Calculated properties

Task: estimate the DFT (r2SCAN) result for ZrNi15Sn4 in P4/mmm, No. 123.
Answer: net moment 0.0 μB/atom

Task: estimate the DFT (r2SCAN) result for a neutral vacant indium site (Va_In) in Dy2InTe in P63/mmc, No. 194 (In-rich limit).
Answer: defect formation energy 2.1 eV

Q: What does r²SCAN+rVV10 with HSE06 band edges give for a vacant mercury site (Va_Hg) in wurtzite-stannite Ag2HgSnSe4 (at the allowed chemical potentials that minimize its formation energy)?
A: The formation energy with Fermi level at valence band top (charge +1) is 2.12 eV, the formation energy with Fermi level at valence band top (charge 0) is 1.29 eV, the formation energy with Fermi level at valence band top (charge -1) is 1.47 eV and the formation energy with Fermi level at valence band top (charge -2) is 1.68 eV.

Q: What does DFT (r2SCAN) give for LaPO4 in Cmcm (remark: without LO-TO splitting)?
A: The top optical phonon is 1061 cm-1.
When LaPO4 (P21/c) is measured, the highest zone-centre phonon is 1092 cm⁻¹ (powder, 295 K, infrared absorption).